{"formula": "10H-SiC", "sg": "#156", "case": "(10-10) in-plane biaxial strain of +0.5%", "xc": "MEAM (force field)", "volume [Å³ per atom]": 10.4, "lab value": "unstrained SiC (P3m1): volume 10.34 Å³/atom (diffraction)"}
{"formula": "monoclinic Ti2CsCl7", "sg": "#13", "xc": "r2SCAN+U+rVV10", "mean Bader basin volume (Cs) [Å³]": 36.3, "mean Bader basin volume (Ti) [Å³]": 9.6, "mean Bader basin volume (Cl) [Å³]": 29.0}
{"formula": "orthorhombic GaInS3", "sg": "#36", "case": "Ga vacancy, Δμ at the growth limit of lowest defect ΔH_f", "xc": "r2SCAN+rVV10 with HSE06 band edges", "remark": "further charges may be stable", "formation energy with Fermi level at valence band top (charge -3) [eV]": 7.53}
{"formula": "tetragonal Mn2ZnO4", "sg": "#88", "xc": "r2SCAN+U", "calculated band gap [eV]": 1.08, "lab value": "Mn2ZnO4 (spinel, I41/amd): band gap 1.7 eV (p-type)"}